DFT results

La2Mg3Al (space group R-3m) by r2SCAN meta-GGA -> total magnetic moment per atom 0.00 Bohr magnetons per atom
Zr2ZnGe (space group P4/mmm) by MACE-MPA-0 (machine-learned potential) -> lowest zone-center optical phonon frequency (negative if imaginary) 93.15 cm⁻¹
BiMg2HfO6 (space group R3) by r2SCAN meta-GGA -> energy above the ground-state hull 77 meV atom⁻¹, atomization energy per atom 5.50 eV per atom, mass density 7.39 g cm⁻³, formation energy with SOC -2.534 eV per atom
YRuGa5 (space group P4/mmm) by GGA-PBEsol -> lowest zone-center optical phonon frequency (negative if imaginary) 84.14 cm⁻¹, 300 K lattice-scattering resistivity in the basal plane 17.78 μΩ cm, phonon-limited electrical resistivity ρ_c at 300 K 20.11 μΩ cm, electron-phonon coupling strength λ 0.395, average distance an electron travels between collisions at 300 K 8.047 nm
CuAgZnGeS4 (space group I-4) by GGA-PBEsol -> V/N 19.5 A^3/atom
Pt5Ge2 (space group C2/c) by r2SCAN meta-GGA -> stiffness matrix element C11 271 GPa, stiffness matrix element C12 128 GPa, stiffness matrix element C13 149 GPa, stiffness matrix element C22 263 GPa, stiffness matrix element C23 192 GPa, stiffness matrix element C33 339 GPa
CdS (space group P63mc), at 3 GPa by GGA-PBEsol -> V/N 23.6 A^3/atom [lab value: CdS (F-43m) at ambient pressure: volume 24.81 Å³/atom (diffraction)]
CaY2CuAu2In3 (space group Amm2) by r2SCAN meta-GGA -> electric field gradient V_zz at Cu 2.63 ×10²¹ V/m², EFG asymmetry (Cu) 0.04, magnitude of the Cu quadrupole coupling constant 14.0 MHz, highest Cu NQR frequency 7.01 MHz
CsAu5Ga9 (space group P6_3/mmc) by r2SCAN meta-GGA -> mean net atomic charge of Cs from Bader analysis 0.76 e, mean net atomic charge of Au from Bader analysis -0.97 e, mean net atomic charge of Ga from Bader analysis 0.46 e
Fe4Co3 (space group I4/mmm) by r2SCAN + spin-orbit coupling -> spin-only magnetisation 2.48 T
SrCo6Ga12 (space group R-3m) by r2SCAN meta-GGA -> magnitude of the Co quadrupole coupling constant 9.48 MHz, highest Co NQR frequency 1.92 MHz
Ti3Mo2 (space group I4/mmm) by r2SCAN meta-GGA -> m(Mo) -0.05 μB
CsNaTiO3 (space group Cmcm) by r2SCAN meta-GGA -> mean net atomic charge of Cs from Bader analysis 0.82 e, mean net atomic charge of Na from Bader analysis 0.88 e, mean net atomic charge of Ti from Bader analysis 2.22 e, mean net atomic charge of O from Bader analysis -1.31 e
CmSeI (space group Pmmn) by r2SCAN+rVV10 -> hole density-of-states effective mass 1.3 mₑ, N_V (300 K) 3.7e+19 cm⁻³, ΔE to next VB (same spin) 0.02 eV
a-H8N21O7Si64 (2.140 g/cc) by r2SCAN+rVV10 (remark: a learned potential made the glass) -> electronic dielectric constant 9.40, static dielectric constant (electronic + ionic) 12.7
Ag2Mg2SeO6 (space group C2/m), (010) surface, ending in AgMg over 2 O by r2SCAN meta-GGA -> surface energy σ 0.97 J/m2